Simulation summary

thortveitite (scandium disilicate) (space group C2/m, #12), rhodium atom occupying a scandium lattice site (Rh_Sc), 1/8 substitution; DFT-PBEsol; a-axis length: 6.453 Å; b: 8.447 Å; lattice parameter c: 4.689 Å; mean dopant–neighbour distance over the 6 closest atoms: 2.055 Å; change in cell volume per atom: -0.872 %
MgRh6Ni (space group C2/m, #12); PET-OMat-S (machine-learned potential); E_form: -0.09 eV per atom
pyrite copper disulfide; r2SCAN+rVV10; electronic DOS at the Fermi energy: 0.48 per eV per atom
Y4Pd2ZnGa (space group R-3m); PET-OMat-S (machine-learned potential); VRH shear modulus G: 21.85 GPa; isotropic Young's modulus in the Voigt–Reuss–Hill (VRH) scheme: 59.56 GPa; elastic stiffness c11: 106.2 GPa; elastic stiffness c12: 58.33 GPa; elastic stiffness c13: 55.07 GPa; elastic stiffness c33: 104.2 GPa
Ag5Si2Te7 (space group Cc); DFT-HSE06; theoretical energy gap: 0.00 eV
ScNi3H (space group P63/mmc), (10-10) surface, no spin; DFT-r2SCAN; surface energy: 1.87 J m-2
half-Heusler HoPdBi; r2SCAN+SOC (remark: The undoped crystal's own electrons and holes change the coefficient by 10 μV/K or more up to 10¹⁹ per cm³ at 300 K, up to 10²⁰ at 600 K and up to 10²⁰ at 900 K, and the second set's often at heavier doping and lower temperature too. Those values, of which some even have their sign reversed, hang on the gap, and on giving electrons and holes the same relaxation time. In the DFT code and without spin-orbit coupling, HSE06 gives these bands a gap of 0.15 eV); intrinsic S at 300 K: -39 μV/K; intrinsic S at 600 K: -41 μV/K; intrinsic S at 900 K: -43 μV/K
K3Y3USe8 (space group R-3m, #166); r2SCAN+rVV10; hole eff. mass (ab plane): 8.8 mₑ
Ba2ZnBiP (space group P21/m); HSE06+SOC; undoped electrical conductivity over relaxation time along the best-conducting direction at 600 K: 0.032 ×10¹⁸ per Ω m s; undoped electrical conductivity over relaxation time along the best-conducting direction at 900 K: 0.46 ×10¹⁸ per Ω m s; undoped σ/τ along the second-best conducting axis at 600 K: 0.0081 ×10¹⁸ per Ω m s; undoped σ/τ along the second-best conducting axis at 900 K: 0.11 ×10¹⁸ per Ω m s; σ_3/τ (undoped, 600 K): 0.0059 ×10¹⁸ per Ω m s; σ_3/τ (undoped, 900 K): 0.075 ×10¹⁸ per Ω m s
AgPt3 (space group Pmmm, #47); DFT-HSE06; N(E) within ~0.2 eV of E_F: 0.828 states/eV per atom; average v_F: 4.382 10⁵ m/s
Na4LiAt5 (space group R-3m, #166); r2SCAN+rVV10 shifted to the HSE06 gap; direct-transition absorption onset at α = 1 × 10⁴ cm⁻¹: 3.45 eV; theoretical onset energy in excess of the band gap E_g: 0.02 eV; direct-transition absorption onset at α = 10 × 10⁴ cm⁻¹: 4.46 eV; direct-transition absorption coefficient α(589 nm): 0.00 per μm; ideal solar conversion efficiency of a 0.5 micron thick PV cell without phonon-assisted absorption: 1.4 %
NbN (space group Fm-3m), (100) surface; DFT-r2SCAN; WF: 3.00 eV; vs experimental value: NbN (Fm-3m): work function 4.72 eV (MOCVD film, few at.% C and O)
Rb5AmO4 (space group Pmmn, #59); r2SCAN+rVV10; ΔE_hull: 11 meV/atom; E_coh: 3.53 eV per atom; ρ_calc: 4.89 g/cm³; formation energy with SOC: -1.742 eV per atom
K2ZnSn (space group Cmcm, #63); DFT-r2SCAN; V_zz(K): -0.95 ×10²¹ V/m²; EFG asymmetry (K): 0.57; K quadrupolar coupling magnitude: 1.39 MHz; highest zero-field quadrupole resonance frequency of the K nuclei: 0.731 MHz; V_zz(Zn): -12.9 ×10²¹ V/m²; EFG asymmetry (Zn): 0.26
a-HfO2, osmium atom occupying a hafnium site (Os_Hf); DFT-HSE06 (remark: this method failed its lab check; a learned potential made the glass); σ of ε(+2/+1) − E_VBM over sites: 0.15 eV; σ of ε(+1/0) − E_VBM over sites: 0.13 eV; σ of ε(0/-1) − E_VBM over sites: 0.22 eV; σ of ε(-1/-2) − E_VBM over sites: 0.16 eV
Sr3CoTaO7 (space group Fmm2, #42); r2SCAN+U; ΔE_hull: 40 meV/atom; ρ_calc: 6.27 g/cm³; formation energy with SOC: -2.875 eV per atom
LiGeNO (space group Pmmn, #59); MACE-MPA-0 (machine-learned potential); VRH shear modulus G: 98.90 GPa; isotropic Young's modulus in the Voigt–Reuss–Hill (VRH) scheme: 235.6 GPa; Poisson's ratio (Hill): 0.191; polycrystalline longitudinal elastic wave velocity v_l: 7.232 km s⁻¹; transverse sound velocity v_t of the polycrystalline aggregate: 4.469 km s⁻¹; θ_D from elastic constants: 700.7 K
Cu2GaAlO4 (space group Pnnm); DFT-PBEsol (remark: doubtful); directionally averaged lattice thermal conductivity κ_L at 300 K: 23.93 W/m-K; direction-averaged lattice contribution to the thermal conductivity at 300 K with every element isotopically pure: 24.29 W/m-K
MnAu3 (space group P4/mmm); DFT-r2SCAN; unscreened plasma frequency: 5.88 eV; root-mean-square Fermi velocity: 8.25 ×10⁵ m/s; ρλ: 12.2 ×10⁻¹⁶ Ω m²; ħω_p,min: 5.43 eV; maximum plasma frequency: 6.09 eV; ρ × λ (best axis): 11.4 ×10⁻¹⁶ Ω m²
YPt4CuGa2 (space group P4/mmm, #123); DFT-r2SCAN; E_form: -0.68 eV per atom
HfTiF6 (space group R-3m, #166), (01-12) slab, F-terminated, with HfTiF4 beneath, from the bulk band edges; r2SCAN+U; surface ionisation energy: 4.21 eV
SrTaNbIr2 (space group I-4m2, #119); DFT-r2SCAN; real part ε_1 of the complex permittivity for 633 nm light: 5.1; imaginary permittivity ε″ at 633 nm: 14
Cs3KRb2Au3I3 (space group Cm, #8); DFT-PBEsol; theoretical minimum direct band gap: 3.021 eV
C6H10Br2N2Pt (space group P21/c, #14); HSE06+D3; a-axis length: 10.15 Å; b: 8.925 Å; lattice parameter c: 11.41 Å; ρ_calc: 3.069 g/cm³; ⟨d_NN⟩: 1.271 Å; conventional-cell β: 103.0 deg; vs experimental value: a = 10.037, b = 9.073, c = 11.49 Å (single crystal, 190 K, single-crystal X-ray diffraction, on the paper's own axes)